First-principles data

When VPdGeSi (Pmn2_1, orthorhombic) (cell parameters taken from HfPdGeSi) is calculated with optB86b-vdW, the density of states within about 0.2 eV of the Fermi level is 1.087 states/eV per atom, the spin polarisation near the Fermi level is 48.13 % and the largest spin moment on one atom is 1.001 μB.

When Ca6Si2O (P2_1/c, monoclinic) is calculated with r²SCAN, the elastic constant (C44) is 39.3 GPa, the elastic constant (C55) is 36.2 GPa, the elastic constant (C66) is 31.7 GPa, the elastic constant (C15) is 0.4 GPa, the elastic constant (C25) is -0.7 GPa and the elastic constant (C35) is -0.1 GPa.

We ran r²SCAN on YbPdSn (Pnma, orthorhombic) and found that its absorption of a small sphere in water (400 to 700 nm) is 22 μm²/μm³ and its absorption of a small sphere in water (700 to 1350 nm) is 7.1 μm²/μm³.

We ran r²SCAN+rVV10 on CuBrCl (Cmc2_1, orthorhombic) and found that its electron mass (along a) is 5.5 m_e and its electron mass (along c) is 6.6 m_e.

When Sc2Pd3Sn2 (R3m) is calculated with HSE, the computed band gap is 0.0 eV.

We ran r²SCAN on La4AgAuN (Cmcm, orthorhombic) and found that its elastic constant (C11) is 90.7 GPa, its elastic constant (C12) is 53.0 GPa, its elastic constant (C13) is 39.2 GPa, its elastic constant (C22) is 101 GPa, its elastic constant (C23) is 53.9 GPa and its elastic constant (C33) is 90.3 GPa.

When Y2Al3Si2 (C2/m) is calculated with mBEEF, the density of states within about 0.2 eV of the Fermi level is 0.274 states/eV per atom.

When hole self-trapping in Cd2Si2AsP3 (C2, monoclinic) is calculated with r²SCAN (remark: no self-trapped carrier was found), the trapping energy is 0.00 eV.

When amorphous Al25.2Si9.2Y3.8O61.8 is calculated with r²SCAN (remark: a learned potential made the glass), the static dielectric constant is 8.164.

We ran r²SCAN+rVV10 shifted to the HSE06 gap on CmSI (R-3m, rhombohedral) and found that its refractive index at 589 nm (across c) is 2.42 and its refractive index at 589 nm (along c) is 2.36.

When CuZn2F6 (P2_1/c, monoclinic) (T = 300 K) is calculated with r²SCAN, the frequency below which heat is carried (50%) is 56 cm-1 and the frequency below which heat is carried (90%) is 158 cm-1.

We ran r²SCAN on CuCrVS4 (Imma) and found that its plasma frequency is 1.64 eV, its rms Fermi velocity is 2.32 ×10⁵ m/s, its resistivity times mean free path is 45.1 ×10⁻¹⁶ Ω m², its lowest plasma frequency is 1.32 eV, its highest plasma frequency is 1.87 eV and its resistivity times mean free path along best axis is 34.9 ×10⁻¹⁶ Ω m².

When CaHfN2 (R-3m, rhombohedral) (T = 300 K) is calculated with r²SCAN, the cubic forces at classical thermal displacements percent of harmonic is 12, the four phonon percent of heat carrying phonons scattering is 8 and the tunnelling percent of conductivity is 1.

We ran r²SCAN+rVV10 on (N2H6)(H2PO4)2 (P2_1/c, monoclinic) and found that its computed least direct gap is 6.52 eV.

We ran r²SCAN on Mn23B3C3 (R3m, rhombohedral) and found that its mean Bader charge (Mn) is 0.35 e, its mean Bader charge (B) is -1.13 e and its mean Bader charge (C) is -1.52 e.

Experimentally, IrGa (Pm-3m) has a formation enthalpy of -86.6 kJ/mol, or -0.4488 eV/atom (298 K, direct synthesis calorimetry). We ran MS1 on IrGa (P6_3/mmc, hexagonal) and found that its formation energy is -0.1 eV/atom.

We ran r²SCAN on PrBi2O4I (P4/mmm, tetragonal) and found that its mean on site force constant (Pr) is 195 N/m, its mean on site force constant (Bi) is 184 N/m, its mean on site force constant (O) is 135 N/m and its mean on site force constant (I) is 38 N/m.

When Mg2Lu2Pt3 (R-3m, rhombohedral) is calculated with GGA-PBEsol, the density of states within about 0.2 eV of the Fermi level is 0.479 states/eV per atom.

We ran r²SCAN+rVV10 on DyAl2PBr6 (P2/c, monoclinic) and found that its density is 3.40 g/cm³ and its energy above competing phases is 100 meV/atom.

When Ba2Ag2Se3 (C2/m, monoclinic) is calculated with r²SCAN+rVV10, the computed band gap is 1.6 eV.

We ran r²SCAN+rVV10 on BaAl4Se7 (Pmn2_1, orthorhombic) and found that its hole mass (along b) is 1.0 m_e, its hole mass (along c) is 1.4 m_e and its hole mass (along a) is 9.3 m_e.

We ran HSEsol on LaYTa2O8 (P2, monoclinic) and found that its computed band gap is 5.5 eV.

When MoPd4 (I4/m, tetragonal) is calculated with GGA-PBEsol, the volume is 14 Å³/atom.

When CsPaH2Cl8 (P-1, triclinic) is calculated with r²SCAN with spin–orbit coupling, the valence spin splitting is 0.00 meV, the valence spin splitting coefficient α is 0.00 eV Å, the conduction spin splitting is 0.00 meV and the conduction spin splitting coefficient α is 0.00 eV Å.